Computed values

| crystal | symmetry | system | theory | result | measured |
|---|---|---|---|---|---|
| InAl2Sb3 | Cc | - | r2SCAN+rVV10 with HSE06 band edges | n-type doping limit (E_CBM − EF) 0.10 eV | - |
| BeAg2SiS4 | No. 82 | - | r2SCANh | static dielectric constant 8 | - |
| CdAu4P12 | No. 14 | - | DFT (r2SCAN) | E_f -0.1 eV per atom | - |
| C28H38Cl2Cu2N2P2PtS2 | No. 2 | - | r2SCAN+rVV10 | size of the Cu NMR quadrupolar coupling CQ 33.0 MHz; highest ν_NQR(Cu) 18.8 MHz; principal EFG component Vzz at the P site -5.62 ×10²¹ V/m²; ηQ(P) 0.08; principal EFG component Vzz at the S site -23.0 ×10²¹ V/m²; ηQ(S) 0.78 | - |
| GaVTi2C | No. 123 | - | DFT (r2SCAN) | total solar absorptance of an opaque surface 48 %; daylight transmission at 10 nm thickness 21 %; hyperbolic window width 0.00 eV; mean ε2 over 800–2500 nm (interband only, no Drude term) 28 | - |
| Al14W | No. 136 | - | DFT (r2SCAN) | NN Al–Al separation 2.57 Å; first-neighbor distance r(W–Al) 2.66 Å | - |
| Mo4Al3Pt | Fmm2 | - | DFT (r2SCAN) | D_calc 8.993 g/cm3; average distance from each atom to its closest neighbor 2.604 Å; lattice constant a 5.405 Å; b lattice parameter 9.032 Å; cell length c 9.983 Å; average of the 12 shortest interatomic distances from the Al site 2.791 Å | - |
| Ru6Ta6SiTe23(100) | No. 8 | slab: large | RPBE | ΔE_ads(CO) at the RPBE level 0.16 eV | - |
| Rb2S2O3·H2O | No. 12 | - | hybrid DFT (HSE06) | optical dielectric constant 2.54; refraction index 1.59; optical anisotropy Δn 0.082; normal-incidence reflectance below the band gap 0.053; optical polarizability 13.4 Å³ per formula unit | - |
| InRhPt2 | No. 123 | - | DFT (r2SCAN) | C11 286 GPa; C12 196 GPa; C13 176 GPa; C33 292 GPa; C44 97.1 GPa; C66 117 GPa | - |
| Sc2PtGe2 | P4/mbm | - | DFT (r2SCAN) | mean ε2 over 800–2500 nm (interband only, no Drude term) 22 | - |
| SnGeSi6 | No. 8 | - | DFT-PBEsol | lowest zone-centre optic mode frequency (negative when imaginary) 64.07 cm-1 | - |
| Rb2TlPaF8 | I-4m2 | - | DFT (r2SCAN) | mean atomic volume 19 Å3/atom | - |
| La2ScCrSe6 | P21/c | - | DFT (r2SCAN) | saturation magnetization 0.14 T | - |
| MoW6V3 | No. 2 | - | DFT (r2SCAN) | principal EFG component Vzz at the Mo site 1.24 ×10²¹ V/m²; ηQ(Mo) 0.42; size of the Mo NMR quadrupolar coupling CQ 0.661 MHz; highest ν_NQR(Mo) 0.192 MHz | - |
| Mn3Li8Si4O15 | No. 8 | - | r2SCAN+U | energy gain ΔE of the lowest spin order identified, collinear or noncollinear, vs. the candidate's own order 20.1 meV per magnetic atom; non-collinear energy gain ΔE at fixed cell and atomic positions 17.6 meV per magnetic atom; spin-spin angle θij of the nearest noncollinear pair 119 degrees; noncollinear (NCL) energy gain ΔE vs. the lowest collinear (CL) state 20.1 meV per magnetic atom; energy lowering from the most stable planar or collinear to a non-coplanar spin structure 0.0 meV per magnetic atom; stabilisation of the most favourable collinear or non-collinear magnetic structure with respect to FM 202 meV per magnetic atom | - |
| mazorite (tribasic barium phosphate) | - | (0001) surface | DFT (r2SCAN) | surface IE (semilocal DFT) 4.47 eV; surface EA (semi-local DFT) -1.47 eV | - |
| InNbF8 | P1 | - | r2SCAN+rVV10 | magnetization M 0.0 μB per atom | - |
| GaBN2 | No. 187 | under 3 GPa | HSE06+D3 | electron effective mass m* 0.55 m_e | - |
| IrRu2V | No. 44 | - | DFT (r2SCAN) | mean atomic volume 14 Å3/atom | - |
| Al7BN8 | No. 8 | - | DFT (r2SCAN) | peak electromechanical coupling k² of the shear thickness mode 5.2 %; thin-film piezo coefficient e31f (max.) 0.89 C/m²; maximum thin-film energy harvesting figure of merit 8.8 GPa | - |
| ilmenite-type lithium metaniobate | No. 148 | - | HSE06+BSE | exciton binding energy (lowest direct state) 0.995 eV; excitation energy of the lowest-lying bright excitonic state 4.509 eV; n_BSE(589 nm) 2.219 | LiNbO3 (R3c): refractive index 2.2 (at 1060 nm, 298 K) |
| CrMnMg30O32 | No. 123 | - | r2SCAN+U shifted to the HSE06 gap | long-wavelength refractive index 1.70; optical dielectric constant 2.90; index of refraction at 589 nm 1.72; birefringence in the long-wavelength limit 0.001; birefringence value (Δn) at λ = 589 nm 0.001; Abbe's number 62 | - |
| CdPdHf2Mg2B6 | No. 156 | - | DFT (r2SCAN) | D_calc 7.97 g/cm3; decomposition energy ΔEd (compound minus competing phases) 76 meV/atom; energy of cohesion 5.50 eV per atom; density of states at the Fermi level 0.19 per eV per atom | - |
| CuAg7 | No. 225 | - | DFT (r2SCAN) | E_f 0.1 eV per atom | - |
| SiP (silicon monophosphide) | No. 12 | +1.5% axial strain in the [010] direction | rVV10 | mean atomic volume 21 Å3/atom | unstrained SiP (Cmc21): volume 20.64 Å³/atom (293 K, diffraction) |
| Al2LaBa2As4 | No. 12 | - | r2SCAN+rVV10 | size of the La NMR quadrupolar coupling CQ 61.8 MHz; highest ν_NQR(La) 13.2 MHz; principal EFG component Vzz at the Al site -1.61 ×10²¹ V/m²; ηQ(Al) 0.13; size of the Al NMR quadrupolar coupling CQ 5.71 MHz; highest ν_NQR(Al) 1.71 MHz | - |
| Al9TaSc2 | No. 123 | - | DFT (r2SCAN) | interband imaginary permittivity ε″ at 3 eV 18; interband imaginary permittivity ε″ at 5 eV 12 | - |
| MnAg3TlSe4 | No. 215 | - | r2SCAN+rVV10 | manganese 3d band centre (filled states only, Fermi level at zero) -2.79 eV; number of electrons in occupied 4p states per Se atom 4.7; selenium 4p band centre (filled states only, Fermi level at zero) -2.86 eV | - |
| Hf6Fe5Ir | Cmmm | - | DFT (r2SCAN) | PDOS(EF) of hafnium 5d orbitals per eV per atom of Hf 0.26; PDOS(EF) of iron 3d orbitals per eV per atom of Fe 0.30; PDOS(EF) of iridium 5d orbitals per eV per atom of Ir 0.11 | - |
| AmKCs2Br6 | No. 225 | - | r2SCAN+rVV10 | saturation magnetization 0.17 T | - |
| Ir4NbMg3 | No. 123 | - | DFT (r2SCAN) | lattice constant a 4.392 Å; cell length c 6.228 Å | - |